First-principles data

Formula & Symmetry & Case & Method & Remark & Result \\
\hline
Mg3(BO3)2 & Pnnm & B vacancy & r²SCAN with HSE06 band edges & further charges may be stable & ZPL energy for electron capture by the -1 charge state 3.78 eV; d$_{FC}$ (electron capture, initial charge state -1) 0.94 eV; average vibrational quantum for electron capture by a centre of charge -1 69 meV; S (Huang–Rhys, lower bound) for e⁻ capture at q = -1 13.6; configuration-coordinate crossing-point barrier for electron capture by the -1 charge state 2.15 eV; PL peak position for radiative electron capture by the -1 charge state 2.84 eV \\
Pt$_5$PdS$_{12}$ & C2/m, #12 & - & HSE06+D3(BJ) & - & calculated E$_{gap}$ 1.26 eV \\
Y$_3$RhIr$_2$ZnSn$_2$ & Amm2, #38 & - & r2SCAN & - & ε″ (interband, 0.5 eV) 72; ε″ (interband, 0.75 eV) 50; ε″ (interband, 1 eV) 40; ε″ (interband, 1.25 eV) 24; ε″ (interband, 1.5 eV) 21; ε″ (interband, 2 eV) 14 \\
LuSe$_5$ & Cmcm, #63 & - & rev-vdW-DF2 & - & calculated E$_{gap}$ 0.00 eV \\
ZrRh & Cmcm, #63 & - & r2SCAN & - & shortest Zr–Rh distance 2.69 Å \\
FeTiSbO$_6$ & P$\bar{3}$1c, #163 & - & r²SCAN+U & - & mean local plus induced spin moment per Fe atom 5 Bohr magnetons \\
Y$_3$Ni$_3$Ga$_8$ & C2/m, #12 & - & r2SCAN & - & Y 4d electron count per atom (filled states) 2.2; mean energy of the filled yttrium 4d states measured from the Fermi level -2.80 eV; Ni 3d electron count per atom (filled states) 8.9; mean energy of the filled nickel 3d states measured from the Fermi level -1.97 eV; Ga 4s electron count per atom (filled states) 1.1; mean energy of the filled gallium 4s states measured from the Fermi level -6.82 eV \\
Nb$_{0.61}$Zr$_{0.39}$O$_{2.3}$ glass & - & - & r²SCAN+rVV10 & a learned potential made the glass & average Nb Born effective charge Z* 6.06 e; average O Born effective charge Z* -2.55 e; average Zr Born effective charge Z* 5.53 e \\
MgZnO$_2$(010) slab & Pmc2$_1$, #26 & - & r2SCAN & - & surface formation energy 1.16 J/m² \\
Pd$_3$Ni$_3$Ge$_2$Si$_2$ & Cm, #8 & - & HSE06 & - & density of states N(E) averaged over approximately E$_F$ ± 0.2 eV 0.283 states/eV per atom \\
Y$_2$MgPd$_4$Ga$_3$ & P$\bar{4}$m2, #115 & - & r2SCAN & - & principal EFG component V$_{zz}$ at the Y site 3.66 ×10²¹ V/m²; electric field gradient asymmetry η at the yttrium nucleus 0.28; principal EFG component V$_{zz}$ at the Mg site -0.77 ×10²¹ V/m²; electric field gradient asymmetry η at the magnesium nucleus 0.00; abs(C$_Q$) for Mg 3.72 MHz; highest zero-field quadrupole resonance frequency of the Mg nuclei 1.11 MHz \\
Ba$_2$SrMn$_2$O$_8$ & R$\bar{3}$m, #166 & - & r²SCAN+rVV10 & doubtful & hole effective mass m$_h$* harmonically averaged over directions 4.628 m0 \\
film of Pb$_3$Ti on amorphous SiO$_2$ & - & - & r²SCAN with HSE06 band edges & a learned potential made the glass; doubtful & hole injection barrier 5.26 eV \\
Ba$_3$BiO$_6$ & R$\bar{3}$, #148 & - & r2SCAN & - & density of states at the Fermi energy including spin-orbit interaction 0.65 per eV per atom \\
amorphous Al61Ca17B14Si8 oxide & - & - & r²SCAN+rVV10 & a learned potential made the glass & isochoric specific heat capacity from harmonic phonons at 100 K 0.266 kJ/(kg K); isochoric specific heat capacity from harmonic phonons at 150 K 0.432 kJ/(kg K); isochoric specific heat capacity from harmonic phonons at 200 K 0.571 kJ/(kg K); isochoric specific heat capacity from harmonic phonons at 250 K 0.686 kJ/(kg K); isochoric specific heat capacity from harmonic phonons at 300 K 0.779 kJ/(kg K); isochoric specific heat capacity from harmonic phonons at 400 K 0.911 kJ/(kg K) \\
Sc$_3$Pt$_2$In$_3$ & P$\bar{6}$2m, #189 & - & r2SCAN & - & total magnetic moment per atom 0.00 μB per atom \\
Zn$_2$Al$_3$SiAsTe$_7$ & Pm, #6 & - & HSE06 & - & calculated E$_{gap}$ 1.87 eV \\
B2 Ba1 Mg1 O5 & C2 & -1% biaxial strain parallel to (100) & HSE06+BSE & - & E$_b$^exc of the direct-exciton ground state 0.891 eV; energy of the lowest optically active exciton 5.548 eV; refractive index at 589 nm including excitonic effects 1.750 \\
Mg$_2$ZnO$_3$ & Cmc2$_1$, #36 & - & a hybrid's calculation of manganese's light (HSE06 ΔSCF on r²SCAN+U's structure, scaled to measurement) & - & emission energy E$_{em}$ of Mn²⁺ 2.316 eV \\
LiRaYO3 & Cmcm & - & r2SCAN & - & mean Li Bader volume 2.8 Å^3; mean Ra Bader volume 26.9 Å^3; mean Y Bader volume 12.6 Å^3; mean O Bader volume 16.4 Å^3 \\
Pd on amorphous HfSiO4 & - & - & r2SCAN & a learned potential made the glass & metal work function after separation from the dielectric 4.914 eV; work of separation W$_{sep}$ without relaxation 0.776 J/m² \\
Cd$_2$Zn$_3$SSe$_4$(100) slab & C2, #5 & film thickness 18.2 Å & HSE06 & - & surface formation energy 0.70 J/m² \\
BaGeSe$_3$ & Cmce, #64 & at a temperature of 300 K & r²SCAN+rVV10 & - & wavenumber below which modes carry 50% of the heat in a polycrystal with 100 nm grains 36 cm-1; wavenumber below which modes carry 90% of the heat in a polycrystal with 100 nm grains 117 cm-1 \\
LaCoP & I4$_1$md, #109 & - & r²SCAN + spin-orbit coupling & - & Co orbital magnetic moment (spin quantization axis along c) 0.081 Bohr magnetons; Co orbital magnetic moment (spin quantization axis along a) 0.080 Bohr magnetons \\
R-Nb2O5 & C2/m & Nb vacancy & HSE06 & - & ZPL energy for electron capture by the 0 charge state 2.24 eV \\
Hf$_2$Co$_7$ & Fmmm, #69 & - & r²SCAN + spin-orbit coupling & - & magnetic anisotropy constant K 2.23 MJ/m³; magnetic anisotropy energy (MAE) 0.23 meV per magnetic atom; μ₀H_K 5.7 T; magnetic hardness parameter 1.71; theoretical maximum energy product 191 kJ/m³; magnetization due to electron spin 0.98 T \\
BaFeAm$_2$S$_5$ & I4/mcm, #140 & - & r2SCAN & - & magnetic moment on the iron atom -3.44 Bohr magnetons; magnetic moment on the americium atom 6.02 Bohr magnetons \\
UFe₃B₂ (uranium iron boride) & P6/mmm & - & r2SCAN & - & U 6d electron count per atom (filled states) 3.0; mean energy of the filled uranium 6d states measured from the Fermi level -3.52 eV; U 5f electron count per atom (filled states) 2.9; mean energy of the filled uranium 5f states measured from the Fermi level -1.22 eV; Fe 3d electron count per atom (filled states) 6.8; mean energy of the filled iron 3d states measured from the Fermi level -2.42 eV \\
Ag$_2$Zn$_8$Al$_3$ & P2/m, #10 & - & r2SCAN & - & ε″ (interband, 3 eV) 12; ε″ (interband, 5 eV) 2.0 \\
Ir2In2B & Immm & at 4.5 GPa & AM05 & - & calculated E$_{gap}$ 0.00 eV \\
Mo$_6$B$_3$C & Amm2, #38 & biaxial ε$_∥$ = -1%, (001) plane & SevenNet-0 (machine-learned potential) & - & lowest zone-center optical phonon frequency (negative if imaginary) -96.19 cm-1 \\
Na$_2$InPuBr$_8$ & P2/m, #10 & - & r²SCAN+rVV10 & - & ΔH$_f$ -1.53 eV atom⁻¹ \\